Calculated properties

[r²SCAN] ordered Zr0.5Ti0.5NiGe in R3m: conduction-band effective mass = 0.83 m₀
[r²SCAN] Mg2PdSi in P63/mmc: imaginary part of the interband dielectric function at 3 eV = 14, imaginary part of the interband dielectric function at 5 eV = 6.1
[MACE-MPA-0 (machine-learned potential)] MgZr2C in R3m: average volume per atom = 18.9 Å^3/atom
[r²SCAN] La2Ni8Sb in Amm2: product of resistivity and electron mean free path along the least favourable axis = 59.9 ×10⁻¹⁶ Ω m²
[r²SCAN] FeCo3Pd2 in P3m1, (11-20) facet, 6.5 Å film: γ_surf = 1.90 J/m2
[r2SCAN+rVV10] cubic CaO(100)/rhombohedral KLuS2(0001) interface: work of separation = 0.25 J/m2, shortest film–substrate distance = 2.69 Å, dipole potential step across the interface = 0.49 eV
[r²SCAN] Sr2Ca2Ni3C5 in C2/m: bulk modulus B0 = 80 GPa
[r2SCAN+SOC] bcc Sb, at 4 GPa: average volume per atom = 25.5 Å^3/atom [expt.: Sb (R-3m) at ambient pressure: volume 30.14 Å³/atom (diffraction)]
[DD-r2SCANH] BeMgCd2Te4 in P-42m, -1.6% biaxial strain in the (001) plane: calculated Eg^dir = 2.740 eV
[r²SCAN] SrMg3Si3 in Cmcm: imaginary part of the interband dielectric function at 3 eV = 26, imaginary part of the interband dielectric function at 5 eV = 6.5
[r²SCAN] chalcopyrite ZnSnP2 in I-42d, -0.8% uniaxial strain along [001]: lowest optical phonon frequency at Γ (imaginary shown as negative) = 86.00 cm⁻¹
[r2SCAN+rVV10] scheelite CaWO4(001)/orthorhombic GeAsSe(001) interface: work of separation = 0.336 J/m2, shortest film–substrate distance = 3.10 Å, dipole potential step across the interface = 0.258 eV
[r²SCAN] Cu2MnAlSe4 in I-42m: average volume per atom = 22.0 Å^3/atom
[r²SCAN] MnAl2H5 in I4mm: average volume per atom = 6.9 Å^3/atom
[HSE06] Tm4O4(BO3)Cl in P21/c, zirconium substituting for thulium, site 4e at 0.07 0.62 0.41 (remark: 4f levels left out): charge-state transition level (1+/0) referenced to the VBM = 5.30 eV, charge-state transition level (1+/0) under the CBM = 1.24 eV, charge-state transition level (0/1-) referenced to the VBM = 5.71 eV, charge-state transition level (0/1-) under the CBM = 0.82 eV, charge-state transition level (1-/2-) referenced to the VBM = 6.03 eV, charge-state transition level (1-/2-) under the CBM = 0.50 eV
[r²SCAN] SrNiIn2 in Cmcm: magnitude of the Ni quadrupole coupling constant = 2.45 MHz, highest-frequency Ni NQR line = 1.28 MHz
[r²SCAN] Sc6WSb2 in P31m, neutral antisite antimony on the scandium sublattice (12-fold site), 27-atom cell: mean radial displacement of the defect's first coordination shell (positive outward) = 0.001 Å, largest displacement of a host atom = 0.167 Å
[r²SCAN] Mg3Ag4Al4 in Immm (remark: metallic, and in good metals electrons carry most of the heat): bulk/shear modulus ratio = 3.10, longitudinal wave speed cL = 4.69 km/s, transverse sound velocity = 2.22 km/s, average speed of sound = 2.50 km/s, Debye temperature TD = 280 K, κ_min = 0.72 W/m-K
[r2SCAN+U] Li4Cu3Cr3Sb2O16 in Cm: product of resistivity and electron mean free path along the least favourable axis = 323 ×10⁻¹⁶ Ω m², charge-current spin polarization Pj = 100 %
[r²SCAN] MnIrCoAl in P4/nmm, +0.8% uniaxial strain along [001]: average volume per atom = 12.9 Å^3/atom
[DD-r2SCANH] Gd2Si2O7 in C2/m: magnetic moment per atom = 1.27 μB/atom
[r2SCAN, with independent particles] TiTaPt4Zn2 in P4/mmm: film extinction coefficient at 193 nm = 2.14, film RI at 193 nm = 1.65, thickness needed to block 193 nm light to OD 3 = 50 nm
[r²SCAN] Zr2ON2 in I4/mmm, at 300 K: a-axis κph within one 100 nm crystallite = 12 W/m-K, intragrain lattice thermal conductivity along b for a grain size of 100 nm = 12 W/m-K, c-axis lattice thermal conductivity of a single 100 nm grain = 9.6 W/m-K
[r²SCAN] CrNiP in P-62m: volume-normalized absorption cross section of a small nanosphere in water (400–700 nm) = 14 μm²/μm³, volume-normalized absorption cross section of a small nanosphere in water (700–1350 nm) = 4.6 μm²/μm³
[HSE06] Rb2Sn2SeS2 in C2/m: calculated minimum direct energy gap = 1.01 eV, calculated band gap including spin-orbit coupling = 0.86 eV, calculated lowest direct energy gap with spin–orbit effects = 0.98 eV
[r²SCAN] Zr2Ti5Co2Rh in P4/mbm: magnitude of the Co quadrupole coupling constant = 83.0 MHz, highest-frequency Co NQR line = 17.8 MHz, EFG Vzz (Rh) = -0.91 ×10²¹ V/m², Rh quadrupolar asymmetry parameter ηQ = 0.00
[r2SCAN+U+rVV10 shifted to the HSE06 gap] CsFe2PdBr8 in P1: principal refractive index at 589 nm (32° from a) = 2.16, refractive index n at 8° from [010] (λ = 589 nm) = 2.25, principal refractive index at 589 nm (axis inclined 16° to c) = 2.27
[r2SCAN+rVV10] UCI in C2/m: D(EF) = 0.29 per eV per atom
[r²SCAN] Ag6Au5 in C2/m: plasma frequency ωp = 6.82 eV, Fermi velocity vF (rms) = 11.0 ×10⁵ m/s, product of electrical resistivity ρ and carrier mean free path λ = 12.1 ×10⁻¹⁶ Ω m², minimum unscreened plasma frequency = 5.58 eV, Drude plasma energy (maximum over directions) = 7.72 eV, ρ0λ along the best axis = 9.85 ×10⁻¹⁶ Ω m²
[r²SCAN] Nb4N5 in I4/m, at 600 K (remark: metallic, and in good metals electrons carry most of the heat; by r2SCAN, their part is 6.7 W/(m K) at 300 K; the lattice part leaves out scattering by electrons, so may be too high): lattice contribution to the thermal conductivity parallel to a = 6.2 W/m-K, lattice thermal conductivity along [010] = 6.2 W/m-K, κph ∥ c = 7.9 W/m-K
[HSE06] PtSe2 in Fd-3m: magnetic moment per atom = 0.00 μB/atom
[AM05+U] Ba2YFe3O8 in P4/mmm (remark: not the ground state): N(E) within ~0.4 eV of EF = 0.075 states/eV per atom, spin polarisation in the vicinity of the Fermi level = -53.77 %, largest on-site spin moment = 4.234 μ_B [expt.: ordered moment 3.49 μB (for Fe, 295 K, neutron powder diffraction)]